First-principles data

compound, symmetry, system, functional, remark, result, measured
tetragonal Ni9Sb2V, P4/mmm, 121Sb Mössbauer spectroscopy, r2SCAN, -, isomer shift against InSb (Sb) 3.20 mm/s; quadrupole coupling (Sb) -1.23 mm/s; field gradient Vzz (Sb) 2.81 ×10²¹ V/m²; field gradient's asymmetry (Sb) 0.00, -
rhombohedral GdLiTe2, R-3m, -, r2SCAN+rVV10, -, bulk modulus 36 GPa, -
ZrS2, P21/m, at 300 K, r2SCAN, -, lattice thermal conductivity (a) 6.5 W/(m K); lattice thermal conductivity (b) 11 W/(m K); lattice thermal conductivity (c) 11 W/(m K), ZrS2 (P-3m1): thermal conductivity = 2.22 W/(m K)
monoclinic Ca2Nb2O7, -, -, r2SCAN, -, largest longitudinal e 1.49 C/m²; largest longitudinal d 8.6 pC/N; largest shear d 10.5 pC/N; size of hydrostatic d 3.7 pC/N; largest longitudinal g 27.7 mV m/N; largest thickness coupling k2 3.3 %, -
orthorhombic Ni3Sc2Si4, Cmce, -, r2SCAN, -, volume 13.4 Å³ per atom, -
orthorhombic Al6Co5Pt, Cmmm, -, PBEsol+DMFT, -, largest lasting moment of a d shell in the paramagnet 0.318 μB; largest instantaneous moment of a d shell 1.353 μB; mass enhancement of the quasiparticles 1.593, -
bilayer Mg2Al2S5, -, -, r2SCAN+rVV10, this method failed a lab check: work of separation, work of separation 0.245 J/m², -
tetragonal BaMn2P2, I4/mmm, -, HSE06+D3, -, isotropic shear modulus 39.7 GPa; isotropic Young's modulus 97.2 GPa; isotropic Poisson's ratio 0.224; elastic constant C11 133 GPa; elastic constant C12 18.4 GPa; elastic constant C13 33.5 GPa, -
rhombohedral BaCu2Si, R-3m, "(10-14) facet, outermost layer Cu, subsurface BaSi", r2SCAN, -, outer atoms move out from slab middle (Cu) -0.30 Å, -
P4/mmm MnIr(112) on Pnnm PtO2(010), -, -, r2SCAN+rVV10, this method failed a lab check: work of separation, work of separation 3.57 J/m², -
monoclinic C3H7N9O, P21/c, -, r2SCAN+rVV10, -, "electrons per atom (filled shells, N 2p) 3.5; band centre from the valence band top (filled shells, N 2p) -4.96 eV", -
In0.625Al0.375As/In0.4375Al0.5625As0.5Sb0.5 on InP(001), -, -, HSE06 + spin-orbit coupling, -, electron barrier from the first layer into the second 0.509 eV; hole barrier from the first layer into the second -0.497 eV; calculated first layer's gap 1.15 eV; calculated second layer's gap 1.16 eV, -
I-42d SiO2(100) on Ia-3 In2O3(110), -, -, r2SCAN+rVV10, -, work of separation 1.21 J/m²; shortest distance across 1.60 Å; interface dipole 1.80 eV, -
δ-GaSe, P63mc, +3% shear strain between [1-100] and [11-20], GAM, -, calculated band gap 1.09 eV, "GaSe (P63mc): band gap = 3.0 eV (film, 2 layers, 77 K, scanning tunnelling spectroscopy)"
triclinic C18H15ClN2O2, P-1, -, r2SCAN+rVV10, -, mean electron effective mass 9.40 electron masses, -
monoclinic Cl3IPu2, C2/m, -, HSE06, -, calculated least direct gap 0.79 eV, -
chalcopyrite AgInTe2, -, "Pb_In center, 1 in 8", r2SCAN, -, calculated gap between filled and empty levels 0.000 eV; calculated widest gap near the Fermi level 0.263 eV, undoped AgInTe2 (I-42d): band gap = 0.93 eV
CaAl2Si2-type As2BaMg2, P-3m1, "Dy_Ba center, in the growth that favours it most", r2SCAN+rVV10 with HSE06 band edges, -, formation energy with Fermi level in mid gap 0.38 eV, -
tetragonal AuHfNiTi, P4mm, -, LAK, -, formation energy -0.32 eV per atom, -
monoclinic HfPt2Se4Te4Zr, C2/m, -, r2SCAN+rVV10, -, density of states within about 0.4 eV of the Fermi level 0.198 states/eV per atom; shear modulus (Hill average) 26.04 GPa; Young's modulus (Hill average) 63.00 GPa; highest zone-centre vibration of the computed cell 226.7 cm⁻¹; energy of mixing from HfPtSe2Te2 and ZrPtSe2Te2 in the P-3m1 structure 0.219 meV/atom; Poisson's ratio (Hill average) 0.210, -
trigonal C5GeSi5Sn, P3m1, -, PBEsol+D3(BJ), -, density of states within about 0.4 eV of the Fermi level 0.114 states/eV per atom, -
Zr4Mo4Al3Ga, Amm2, -, LDA, -, density of states within about 0.4 eV of the Fermi level 0.552 states/eV per atom, -
tetragonal Al3Co, P42/mnm, -, r2SCAN, -, nearest neighbours (Co–Al) 2.34 Å, -
trigonal AsHSrZn, P3m1, -, PBEsol, doubtful: two programs disagree under PBEsol, mean electron effective mass 0.20 electron masses, -